TASK predicts that Bi$_7$O$_5$F$_{11}$ (space group C2) (single point on the r2SCAN geometry) has a calculated band gap of 5.61 eV. As measured, it has a band gap of 4.05 eV (UV-vis diffuse reflectance).